Compound & Space group & System & Method & Remark & Result & experiment \\
\hline
Cs$_2$F$_6$Tc & P$\bar{3}$m1 & - & r2SCAN and HSE06 & - & total (electronic + ionic) dielectric constant 6.1 & - \\
Ti5Nb5Si6 & Amm2 & - & r2SCAN & - & d$_{NN}$(Ti–Ti) 2.54 Å; distance between the nearest niobium and silicon atoms 2.58 Å; distance between the nearest titanium and silicon atoms 2.60 Å & - \\
Ca3Y3Si4 & Amm2 & - & r2SCAN & - & ρλ along the worst axis 69.0 ×10⁻¹⁶ Ω m² & - \\
BiSc$_3$SeTe$_5$ & Cm & biaxial ε$_∥$ = +1%, (100) plane & r2SCAN+rVV10 & without LO-TO splitting & highest Γ-point phonon frequency 254 cm^-1 & - \\
Al$_3$RuY & Pm$\bar{3}$m & - & r2SCAN & - & Y 4d electron count per atom (filled states) 2.4; band center ε_4d − E$_F$ of occupied Y states -2.46 eV; Ru 4d electron count per atom (filled states) 7.5; band center ε_4d − E$_F$ of occupied Ru states -2.29 eV; Al 3p electron count per atom (filled states) 2.1; band center ε_3p − E$_F$ of occupied Al states -3.07 eV & - \\
pyrochlore F$_6$Hg$_2$Ni$_2$O & - & - & HSE06 & - & largest absolute integrated magnetization in any Ni atomic sphere 1.75 μB & - \\
CuGa$_2$Se$_4$ & I$\bar{4}$2m & - & r2SCAN & - & G-modulus 20.7 GPa; elastic modulus (E) 53.8 GPa; negative ratio of transverse to axial strain 0.30; volumetric mass density 5.27 g/cm3; bulk modulus B 43.9 GPa; universal anisotropy factor A$_U$ 1.1 & - \\
Au$_2$Li$_4$SnZn & P$\bar{4}$m2 & - & HSE06 & - & calculated band gap 0.00 eV & - \\
Al$_2$Cu$_3$Mg$_2$ & R$\bar{3}$m & - & r2SCAN & - & PDOS(E$_F$) of copper 3d orbitals per eV per atom of Cu 0.059; PDOS(E$_F$) of aluminum 3p orbitals per eV per atom of Al 0.35 & - \\
AsCaIZn & R$\bar{3}$m & - & HSE06+D3 & - & lowest zone-center optical phonon frequency (negative if imaginary) 31.79 cm^-1 & - \\
Ca$_2$Sn$_9$Sr & P4/mmm & - & r2SCAN & - & bulk modulus B$_0$ 48 GPa & - \\
AlTa$_2$V$_3$ & R$\bar{3}$m & - & r2SCAN & - & colour parameter L* 81; CIELAB red-green coordinate a* 0.00; b* value 4; CIELAB chroma 4 & - \\
Cu2MnSn & Fm-3m & - & r2SCAN & - & mean atomic volume 14.9 Å³ per atom & volume = 14.72 Å³/atom (diffraction) \\
ZrO2 & P42/nmc & interstitial Ni & r2SCAN with HSE06 band edges & further charges may be stable & spectral width of the emission at T = 300 K (h⁺ capture, initial q = +1) 0.70 eV & - \\
TlCrCl3 & Pnma & - & r2SCAN+U+rVV10 & - & energy above the convex hull 12 meV atom⁻¹; volumetric mass density 4.95 g/cm3; formation energy with SOC -1.255 eV atom⁻¹ & - \\
Ba2TiSe3S & Immm & holes & HSE06+SOC & - & thermopower at 900 K for a doping level of 1e+18 cm⁻³ -110 μV K⁻¹; thermopower at 900 K for a doping level of 1e+19 cm⁻³ -4 μV K⁻¹; thermopower at 900 K for a doping level of 1e+20 cm⁻³ 282 μV K⁻¹; thermopower at 900 K for a doping level of 1e+21 cm⁻³ 143 μV K⁻¹ & - \\
SrGeTeO6 & P312 & O vacancy, in the growth that favours it most & r2SCAN with HSE06 band edges & further charges may be stable & formation energy at the VBM for charge state +2 -3.05 eV; formation energy at the VBM for charge state +1 -0.91 eV; formation energy at the VBM for charge state 0 1.54 eV & - \\
Na$_3$VO$_4$·3H$_2$O & R3 & - & r2SCAN & signs depend on the cell's orientation & Pockels coefficient r$_{22}$ -2.76 pm/V; Pockels coefficient r$_{33}$ -2.50 pm/V; Pockels coefficient r$_{11}$ -1.55 pm/V; Pockels coefficient r$_{51}$ 0.42 pm/V; Pockels coefficient r$_{41}$ 0.38 pm/V; Pockels coefficient r$_{13}$ 0.27 pm/V & - \\
Ga$_2$Si$_2$Sr & P$\bar{3}$m1 & - & r2SCAN & - & PDOS(E$_F$) of strontium 4d orbitals per eV per atom of Sr 0.13; PDOS(E$_F$) of gallium 4s orbitals per eV per atom of Ga 0.063; PDOS(E$_F$) of gallium 4p orbitals per eV per atom of Ga 0.064; PDOS(E$_F$) of silicon 3p orbitals per eV per atom of Si 0.17 & - \\
CoMo$_3$ & Immm & -0.5% strain applied along the [001] axis & r2SCAN & without LO-TO splitting & highest Γ-point phonon frequency 261 cm^-1 & - \\
Bi$_3$InK$_6$ & P$\bar{1}$ & - & r2SCAN+rVV10 & - & mean atomic volume 42.1 Å³ per atom & - \\
Au$_3$Pr$_3$Sb$_4$ & I$\bar{4}$3d & - & r2SCAN+rVV10 & 4f levels left out & pressure derivative of the band gap -3.0 meV/GPa; calculated volume deformation potential of the band gap a$_V$ 0.26 eV; calculated volume deformation potential of the minimum direct band gap -1.43 eV; bulk modulus B 85.4 GPa & - \\
Ge3N4 & P31c & +1.2% uniaxial strain along [11-20] & r2SCAN & - & strain energy 1.425 meV atom⁻¹; uniaxial tensile stress (negative in compression) 3.083 GPa & - \\
B$_2$Co$_3$Mo & P6/mmm & - & PBEsol & - & mean atomic volume 9.4 Å³ per atom & - \\